Simulation summary

HSE06 gives Ca2Rh2In7Sn (P1) (close pair) a density of states within about 0.4 eV of the Fermi level of 0.198 states/eV per atom. In the lab, ZrGeTe4 (Cmc21) shows a volume of 29.04 Å³/atom (150 K, diffraction). optB88-vdW predicts that ZrGeTe4 (Cmc21) has a volume of 30 Å³ per atom. r²SCAN+U gives SrMg14FeO16 (Pmmm) a volume of 10 Å³ per atom. r²SCAN+rVV10 predicts that non-crystalline tin zinc gallium oxide (Sn0.41Zn0.34Ga0.25O1.535) (remark: a learned potential made the glass) has a harmonic heat capacity (500 K) of 0.502 J/(g K) and a harmonic heat capacity (600 K) of 0.519 J/(g K). r²SCAN+rVV10 predicts that Ca4PbPo5 (I4/mmm) has an electrons per atom (filled shells, Pb 6s) of 1.9, a band centre from the valence band top (filled shells, Pb 6s) of -7.60 eV, an electrons per atom (filled shells, Pb 6p) of 1.9, a band centre from the valence band top (filled shells, Pb 6p) of -2.97 eV, an electrons per atom (filled shells, Po 6p) of 5.2 and a band centre from the valence band top (filled shells, Po 6p) of -1.77 eV. r²SCAN+rVV10 predicts that a film of Ta3N5 (001) (Cmcm) on MgBr2 (0001) (P-3m1) has a work of separation of 0.295 J/m², a shortest distance across of 3.16 Å and an interface dipole of 0.677 eV. r2SCAN predicts that Cu2Al6O5(BO3)4 (Cm) (at 600 K) has a lattice thermal conductivity (a) of 1.6 W/(m K), a lattice thermal conductivity (b) of 2.3 W/(m K) and a lattice thermal conductivity (c) of 1.6 W/(m K). r2SCAN gives La4Zn2O (I4/mmm) an absorption of a small sphere in water (400 to 700 nm) of 22 μm²/μm³ and an absorption of a small sphere in water (700 to 1350 nm) of 4.9 μm²/μm³. PBEsol gives beryllium molybdate (F-43m) a bulk modulus of 85 GPa. r2SCAN predicts that LaSc3Pt2 (Pmc21) has a volume of 22 Å³ per atom. r2SCAN gives Pt2AgIn (P4/mmm) a reflectance (450 nm) of 53 %, a reflectance (550 nm) of 57 %, a reflectance (633 nm) of 60 % and a reflectance (650 nm) of 61 %. r2SCAN gives Cs4AmF10 (C2/m) a site moments (Am) of 3.82 μB. HSE06 gives SrAg2SnS4 (I222) a longest distance from Sr to its first shell of neighbours of 3.351 Å. r²SCAN+U gives Na4CoO3 (Cc) a theoretical non-polar reference's band gap of 2.08 eV. Experimentally, RbVO3 (Pbcm) has a band gap of 3.1 eV (powder, 295 K, diffuse reflectance). GW (G0W0 from r²SCAN) gives rubidium metavanadate (Pbcm) a theoretical least direct gap of 5.68 eV, a quasiparticle weight at valence top of 0.74, a quasiparticle weight at conduction bottom of 0.75, a theoretical band gap with spin-orbit coupling of 5.64 eV and a theoretical least direct gap with spin-orbit coupling of 5.68 eV. r2SCAN gives YSc2SiC (P4/mmm) a volume of 19 Å³ per atom. r²SCAN+rVV10 predicts that Pbca HfO2(001) on F-43m BeS(110) has a work of separation of 1.54 J/m², a shortest distance across of 1.56 Å and an interface dipole of -0.66 eV. HSE06+SOC predicts that ottemannite tin sesquisulfide has a undoped conductivity over relaxation time (a, 600 K) of 8e-05 ×10¹⁸ per Ω m s, a undoped conductivity over relaxation time (a, 900 K) of 0.0071 ×10¹⁸ per Ω m s, a undoped conductivity over relaxation time (b, 600 K) of 0.00011 ×10¹⁸ per Ω m s, a undoped conductivity over relaxation time (b, 900 K) of 0.010 ×10¹⁸ per Ω m s, a undoped conductivity over relaxation time (c, 600 K) of 7.8e-05 ×10¹⁸ per Ω m s and a undoped conductivity over relaxation time (c, 900 K) of 0.0064 ×10¹⁸ per Ω m s. r2SCAN predicts that AgCuP2S6 (C2/c) has an energy of formation of -0.2 eV per atom. r²SCAN+rVV10 shifted to the HSE06 gap gives C6H10EuN3O11P2 (C2/c) a refractive index at 589 nm (at 8° from b) of 1.61, a refractive index at 589 nm (at 15° from c) of 1.62 and a refractive index at 589 nm (at 33° from a) of 1.70. r2SCAN predicts that Y2CuAu (Amm2) has a volume of 23 Å³ per atom. r2SCAN predicts that BaSn3 (P63/mmc) has a plasma energy of 5.2 eV, a root mean square Fermi speed of 0.94 ×10⁶ m/s, a states of both spins at Fermi level of 0.38 per eV per atom, an electron phonon coupling lambda of 0.77, a transport electron phonon coupling of 1.02 and a phonon energy below which half of the transport coupling lies of 7.1 meV. r²SCAN+U+rVV10 gives Tl2MnUCl8 (P2/m) an electron mass (at 10° from [101]) of 8.7 m_e, an electron mass (along b) of 15 m_e and an electron mass (at 19° from [10−1]) of 16 m_e. r2SCAN predicts that CdAlInSeTe3 (P1) has a static permittivity of 10. r2SCAN predicts that Ba4Ti11O26 (P1) has a shear modulus of 59.4 GPa, a Young's modulus of 153 GPa, a Poisson ratio of 0.29, a density of 4.61 g/cm³, a hydrostatic bulk modulus of 114 GPa and a universal anisotropy index of 0.43. r2SCAN gives Ba2Zn2O2TeSe (P3m1) (at 300 K) a median free path (heat carriers) of 18 nm, a median speed (heat carriers) of 1.8 km/s and a median lifetime (heat carriers) of 10 ps. r2SCAN predicts that BaZnBiSb (I4/mmm) has a bulk modulus of 39 GPa. r²SCAN shifted to the HSE06 gap gives hexagonal yttrium hydroxide (P63/m) an onset of direct absorption at 1 per μm of 5.61 eV, a theoretical onset above band gap of 0.06 eV, an onset of direct absorption at 10 per μm of 6.63 eV, a direct absorption at 589 nm of 0.00 per μm and an efficiency of an ideal solar cell 0.5 μm thick by direct absorption of 0.0 %. r2SCAN predicts that Sr3Ga3Ge2TaO14 (P321) (+1% biaxial strain in the (0001) plane) has a volume of 14 Å³ per atom. r2SCAN gives La2Au3ZnGa4 (P-4m2) a quadrupole coupling size (Zn) of 10.7 MHz and a highest NQR line (Zn) of 3.21 MHz. r²SCAN+U predicts that CaMg30CoO32 (P4/mmm) has a shear modulus of 128 GPa, a Young's modulus of 306 GPa, a Poisson ratio of 0.19, a density of 3.67 g/cm³, a hydrostatic bulk modulus of 165 GPa and a universal anisotropy index of 0.15. r²SCAN+rVV10 gives β-tellurium dioxide (Pbca) an elastic constant (C44) of 28.3 GPa, an elastic constant (C55) of 12.0 GPa and an elastic constant (C66) of 44.4 GPa.